crystal; symmetry; system; functional; result; experimental value
orthorhombic CaTiO3; Pnma; -; WC; calculated bandgap 2.40 eV; band gap = 3.5 eV (orthorhombic perovskite)
Li2CdGeCl6; R3; -; r²SCAN; "d_NN(Li–Cl) 2.48 Å; d_NN(Cd–Cl) 2.60 Å; d_NN(Ge–Cl) 2.66 Å"; -
C16H28N2O16S2; P-1; -; r2SCAN+rVV10; "mean net atomic charge of C from Bader analysis 0.30 e; mean net atomic charge of H from Bader analysis 0.42 e; mean net atomic charge of O from Bader analysis -1.30 e; mean net atomic charge of N from Bader analysis -1.16 e; mean net atomic charge of S from Bader analysis 3.37 e"; -
Al1 Ba2 Cu1; R3m; -; GGA-PBEsol; K_0 12 GPa; -
Al12 Os3 Ru1; Pmm2; -; HSE; calculated bandgap 0.00 eV; -
In1 Mn1 Pd1 Rh1; I-4m2; -; r²SCAN; "electric field gradient (EFG) V_zz at palladium nuclei 4.23 ×10²¹ V/m²; electric field gradient asymmetry η at the palladium nucleus 0.00; magnitude of e²qQ/h at the Pd site 67.6 MHz; maximum palladium nuclear quadrupole resonance (NQR) frequency 20.3 MHz; electric field gradient (EFG) V_zz at indium nuclei -1.78 ×10²¹ V/m²; electric field gradient asymmetry η at the indium nucleus 0.00"; -
monoclinic hafnium(IV) oxide; -; Sn–Sn defect pair (SnHf–SnHf); HSE; "E_b ((Sn_Hf-Sn_Hf)• from Sn_Hf× + Sn_Hf•, positive if bound) 0.08 eV; E_b ((Sn_Hf-Sn_Hf)× from Sn_Hf× + Sn_Hf×, positive if bound) 0.04 eV; E_b ((Sn_Hf-Sn_Hf)′′ from Sn_Hf′′ + Sn_Hf×, positive if bound) 0.22 eV"; -
BiS2; C2/m; -; GW (G0W0 from r2SCAN); "calculated E_g^dir 2.18 eV; quasiparticle residue at the top of the valence band 0.74; Z_CBM 0.79; calculated E_gap with SO coupling 1.64 eV; calculated minimum direct band gap with spin-orbit coupling 1.90 eV"; BiS2 (monoclinic high-pressure phase, C2/m): band gap = 1.1 eV (powder, UV-Vis-NIR spectroscopy)